Crystal & Symmetry & Theory & Result & lab value \\
\hline
Ta-W compound Ta$_{3}$W & #123 & PET-OMAD-S (machine-learned potential) & lowest optical phonon at the zone centre (negative if imaginary) 94.72 cm⁻¹; mean linear thermal expansion coefficient at 300 K 8.144 10⁻⁶/K; mean Grüneisen parameter at 300 K 2.060; heat capacity at constant pressure at 300 K 98.36 J/(mol K); entropy at 298.15 K 163.20 J/(mol K) & - \\
W-Ir compound W$_{3}$Ir & #223 & PBEsol & lowest optical phonon at the zone centre (negative if imaginary) 88.50 cm⁻¹; mean linear thermal expansion coefficient at 300 K 6.263 10⁻⁶/K; mean Grüneisen parameter at 300 K 2.395; heat capacity at constant pressure at 300 K 100.04 J/(mol K); entropy at 298.15 K 156.24 J/(mol K) & - \\
Ca2V2O7 & Ima2 & a learned potential, harmonic, at constant volume, without any electrons' part, on a structure that the potential relaxed and DFT didn't & harmonic heat capacity at 298 K by a learned potential 205 J/(mol K) & Ca2V2O7 (P-1): heat capacity = 213.9 J/(mol K) (298 K) \\
strontium nickel iridium oxide Sr$_{3}$NiIrO$_{6}$ & #167 & r²SCAN+U & isochoric heat capacity (50 K) 46 J/(mol K); isochoric heat capacity (100 K) 117 J/(mol K); isochoric heat capacity (200 K) 195 J/(mol K); isochoric heat capacity (298 K) 230 J/(mol K); isochoric heat capacity (600 K) 262 J/(mol K); isochoric heat capacity (1000 K) 270 J/(mol K) & heat capacity = 254 J/(mol K) (rhombohedral K4CdCl6-type spin chain, powder, 300 K, PPMS calorimetry) \\